{"compound": "Mo2SiO5", "space_group": "R32", "method": "hybrid DFT (HSE06)", "computed band gap [eV]": 1.86}
{"compound": "WCuAl", "space_group": "P3112", "method": "r2SCAN+D3(BJ)+SOC", "volume [Å³ per atom]": 14.0}
{"compound": "KCuZrCl6", "space_group": "P-31c", "method": "r2SCAN+rVV10", "formation energy [eV per atom]": -1.84}
{"compound": "Sr2TaNb4O9", "space_group": "P4/mmm", "method": "DFT (r2SCAN)", "remark": "metallic, and in good metals electrons carry most of the heat", "bulk over shear modulus": 1.80, "longitudinal sound speed [km/s]": 7.04, "transverse sound speed [km/s]": 3.98, "mean sound speed [km/s]": 4.42, "Debye temperature [K]": 561, "minimum lattice thermal conductivity [W/(m K)]": 1.5}
{"compound": "Mo2Rh5Pt", "space_group": "Amm2", "method": "DFT (r2SCAN)", "plasma frequency [eV]": 4.10, "rms Fermi velocity [×10⁵ m/s]": 3.34, "resistivity times mean free path [×10⁻¹⁶ Ω m²]": 10.7, "lowest plasma frequency [eV]": 3.94, "highest plasma frequency [eV]": 4.19, "resistivity times mean free path along best axis [×10⁻¹⁶ Ω m²]": 10.5}
{"compound": "TaWIr2", "space_group": "Pmma", "method": "DFT (r2SCAN)", "states at Fermi level with spin-orbit coupling [per eV per atom]": 0.57, "cohesive energy with spin-orbit coupling [eV/atom]": 7.46}
{"compound": "AgSbS2", "space_group": "Pnma", "measured": "AgSbS2 (C2/c): volume = 23.17 Å³/atom (diffraction)", "method": "DFT (r2SCAN)", "volume [Å³ per atom]": 23.9}
{"compound": "amorphous As27Ge22Te51", "method": "r2SCAN+rVV10", "remark": "a learned potential made the glass; this method failed its lab check; its conductivities tend to be low", "Allen-Feldman thermal conductivity (100 K) [W/(m K)]": 0.130, "Allen-Feldman thermal conductivity (150 K) [W/(m K)]": 0.136, "Allen-Feldman thermal conductivity (200 K) [W/(m K)]": 0.138, "Allen-Feldman thermal conductivity (250 K) [W/(m K)]": 0.139, "Allen-Feldman thermal conductivity (400 K) [W/(m K)]": 0.140, "Allen-Feldman thermal conductivity (500 K) [W/(m K)]": 0.140}
{"compound": "Ti2Nb4Ge3C3", "space_group": "C2/c", "method": "DFT (r2SCAN)", "plasma frequency [eV]": 3.95, "rms Fermi velocity [×10⁵ m/s]": 4.12, "resistivity times mean free path [×10⁻¹⁶ Ω m²]": 14.8, "lowest plasma frequency [eV]": 2.96, "highest plasma frequency [eV]": 4.42, "resistivity times mean free path along best axis [×10⁻¹⁶ Ω m²]": 12.2}
{"compound": "Mg5Al2Sn", "space_group": "I4/mcm", "method": "DFT (r2SCAN)", "absorption of a small sphere in water (400 to 700 nm) [μm²/μm³]": 9.2, "absorption of a small sphere in water (700 to 1350 nm) [μm²/μm³]": 2.5}
{"compound": "C13H10BrN3O2", "space_group": "P-1", "method": "r2SCAN+rVV10", "electron density of states mass [m_e]": 7.3, "effective density of conduction states at 300 K [per cm³]": 5e+20, "distance to the next conduction band [eV]": 0.02, "hole mass [m_e]": 8.2, "hole density of states mass [m_e]": 7.7, "effective density of valence states at 300 K [per cm³]": 5.3e+20}
{"compound": "SrMgIn3", "space_group": "I-4m2", "method": "DFT (r2SCAN)", "resistivity from phonons at 300 K (in the basal plane) [μΩ cm]": 15.33, "resistivity from phonons at 300 K (along c) [μΩ cm]": 33.59, "electron-phonon coupling constant λ": 0.300, "electrons' mean free path at 300 K [nm]": 14.56}
{"compound": "In3Ga4P6As", "space_group": "Cm", "method": "PET-MAD-S 1.6 (machine-learned potential)", "bulk modulus [GPa]": 69}
{"compound": "MgPtGe", "space_group": "F-43m", "method": "DFT (r2SCAN)", "volume [Å³ per atom]": 18.4}
{"compound": "BaLaInO4", "space_group": "P21/c", "method": "DFT (r2SCAN)", "elastic constant (C44) [GPa]": 41.8, "elastic constant (C55) [GPa]": 54.7, "elastic constant (C66) [GPa]": 32.2, "elastic constant (C15) [GPa]": -3.7, "elastic constant (C25) [GPa]": 2.6, "elastic constant (C35) [GPa]": 10.7}
{"compound": "Ti8C5", "space_group": "R-3m", "method": "DFT (r2SCAN)", "shear modulus [GPa]": 122, "Young's modulus [GPa]": 299}
{"compound": "Co2Si(100) on top of CaF2(111)", "method": "r2SCAN+rVV10", "remark": "this method failed a lab check: work of separation", "work of separation [J/m²]": 1.36}
{"compound": "Al2SiTe", "space_group": "I-42d", "system": "F on the Te site, in the growth that favours it most", "method": "r2SCAN+rVV10 with HSE06 band edges", "remark": "further charges may be stable", "formation energy with Fermi level in mid gap [eV]": 2.82}
{"compound": "Co3Ir2", "space_group": "C2/m", "method": "DFT (r2SCAN)", "permittivity at 633 nm (ε1)": -4.1, "permittivity at 633 nm (ε2)": 33}
{"compound": "Sc5ZrPt6", "space_group": "Immm", "method": "DFT (r2SCAN)", "interband ε2 (3 eV)": 3.0, "interband ε2 (5 eV)": 19}
{"compound": "C2GeSi5", "space_group": "Pmm2", "method": "GFN1-xTB (tight binding)", "highest zone-centre vibration of the computed cell [cm⁻¹]": 732.2}
{"compound": "CeVO4Cl", "space_group": "C2/m", "system": "at 600 K", "method": "DFT (r2SCAN)", "median free path (heat carriers) [nm]": 5.8, "median speed (heat carriers) [km/s]": 2.9, "median lifetime (heat carriers) [ps]": 1.9}
{"compound": "spinel Y2CdSe4", "space_group": "Fd-3m", "method": "r2SCAN and r2SCAN+rVV10", "static dielectric constant": 13.5}
{"compound": "Heusler Ni2TaAl", "method": "DFT (r2SCAN)", "bulk modulus [GPa]": 211}
{"compound": "hexagonal BN", "system": "C on the N site paired with a vacancy on the B sublattice", "method": "PBE0", "remark": "C_N–v_B(+1) can rearrange into a lower defect; C_N–v_B can rearrange into a lower defect; v_B can rearrange into a lower defect", "binding energy (positive if they attract) (C_N(+1) + v_B(0) → C_N–v_B(+1)) [eV]": 5.31}
{"compound": "LaCoGa3", "space_group": "I4mm", "method": "DFT (r2SCAN)", "mean Bader charge (La) [e]": 1.49, "mean Bader charge (Co) [e]": -0.48, "mean Bader charge (Ga) [e]": -0.33}
{"compound": "Y2ReO5", "space_group": "I4/m", "method": "r2SCAN shifted to the HSE06 gap", "refractive index at 589 nm (across c)": 2.47, "refractive index at 589 nm (along c)": 2.66}
{"compound": "MnGe2Br6", "space_group": "C2/m", "method": "r2SCAN+U+rVV10", "electron mass within layers [m_e]": 0.36, "electron density of states mass [m_e]": 0.63, "effective density of conduction states at 300 K [per cm³]": 1.2e+19, "distance to the next conduction band of its spin [eV]": 0.04, "hole mass [m_e]": 1.3, "hole mass within layers [m_e]": 1.2}
{"compound": "Rb3AgZn2F9", "space_group": "P-3m1", "method": "DFT (r2SCAN)", "computed whole band gap of the insulating spin [eV]": 4.24}
{"compound": "TbNi(SO4)(OH)3", "space_group": "Pnma", "method": "r2SCAN+DMFT at 600 K with no U on the anions, paramagnetic, at long wavelengths", "long-wave refractive index by DMFT": 1.726}
{"compound": "Gd3NiSi2", "space_group": "Pnma", "method": "DFT (r2SCAN)", "states at the Fermi level per eV per atom of its element (Gd 5d)": 0.51, "states at the Fermi level per eV per atom of its element (Gd 4f)": 0.016, "states at the Fermi level per eV per atom of its element (Ni 3d)": 0.50, "states at the Fermi level per eV per atom of its element (Si 3p)": 0.25}
{"compound": "Mn3IBr7", "space_group": "Cm", "method": "hybrid DFT (HSE06)", "computed band gap [eV]": 0.00}